Simulation summary

Nb2RuSr2KO9 (P2/m) by DFT (PBEsol) -> density 5.71 g/cm³, energy above competing phases 21 meV/atom, states at Fermi level 0.28 per eV per atom
Zn3Au2Ni (P4/mmm) by r2SCAN meta-GGA -> elastic constant (C11) 156 GPa, elastic constant (C12) 142 GPa, elastic constant (C13) 138 GPa, elastic constant (C33) 156 GPa, elastic constant (C44) 57.8 GPa, elastic constant (C66) 66.6 GPa
C26H12N4S2 (P-1) by HSE06 hybrid DFT -> calculated least direct gap 1.02 eV, calculated band gap with spin-orbit coupling 1.01 eV
27R-SiC (R3m), +2% uniaxial strain along [0001], other dimensions held by DFT (PBEsol) (remark: without LO-TO splitting) -> highest zone-center phonon 906 cm-1 [expt.: unstrained SiC (3-layer polytype, F-43m): highest zone-centre phonon = 795 cm⁻¹ (Raman)]
BaNiGa4 (Pmma) by r2SCAN meta-GGA -> electrons per atom (filled shells, Ga 4p) 2.2, band centre from the Fermi level (filled shells, Ga 4p) -3.44 eV
AcBaAsTe (R3m) by r²SCAN+rVV10 -> electron mass (in the ab plane) 0.35 m_e, electron mass (along c) 0.36 m_e
C10H7Cu3I2N2S (C2/m) by r²SCAN+rVV10 shifted to the HSE06 gap -> calculated onset above band gap 0.10 eV, onset of direct absorption at 10 per μm 2.74 eV, direct absorption at 589 nm 0.00 per μm, efficiency of an ideal solar cell 0.5 μm thick by direct absorption 11.6 %
Li2OHI (Pnma), F substitutional on O, in the growth that favours it most by r²SCAN with HSE06 band edges -> formation energy with Fermi level at valence band top (charge +1) 0.34 eV, formation energy with Fermi level at valence band top (charge 0) 3.22 eV, formation energy with Fermi level at valence band top (charge -1) 5.88 eV
Ru2BaO6 (P-31m) by r2SCAN meta-GGA -> compliances at 0 K (S11 + S12) 4.09 1/TPa, compliances at 0 K (S13) -2.36 1/TPa, compliances at 0 K (S33) 12.5 1/TPa
Ir5CrTi6 (Cmmm) by r2SCAN meta-GGA -> shear modulus 91.2 GPa, Young's modulus 242 GPa, Poisson ratio 0.33, density 12.3 g/cm³, hydrostatic bulk modulus 234 GPa, universal anisotropy index 0.17
Li2SrOs2O7 (I4/mmm) by r2SCAN meta-GGA -> hole mass (in the ab plane) 0.98 m_e
Y5Te6 (C2/m) by r²SCAN+rVV10 -> nearest neighbours (Y–Te) 3.04 Å
Zn5S2SeTe2 (Cm), -1% biaxial strain in the (001) plane by HSE06 hybrid DFT -> lowest optical phonon at the zone centre (negative if imaginary) 51.50 cm⁻¹
CrYSi2 (Cmcm) by r2SCAN meta-GGA (remark: metallic, and in good metals electrons carry most of the heat) -> bulk over shear modulus 1.49, longitudinal sound speed 6.37 km/s, transverse sound speed 3.79 km/s, mean sound speed 4.20 km/s, Debye temperature 479 K, minimum lattice thermal conductivity 1.1 W/(m K)
Ta2SnCoO8 (Cmmm) by r²SCAN+U -> density 7.93 g/cm³, energy above competing phases 28 meV/atom
YF3 (P63/m), Zr on Y's site by r²SCAN with HSE06 band edges -> emission width at 300 K (hole capture at charge 0) 0.82 eV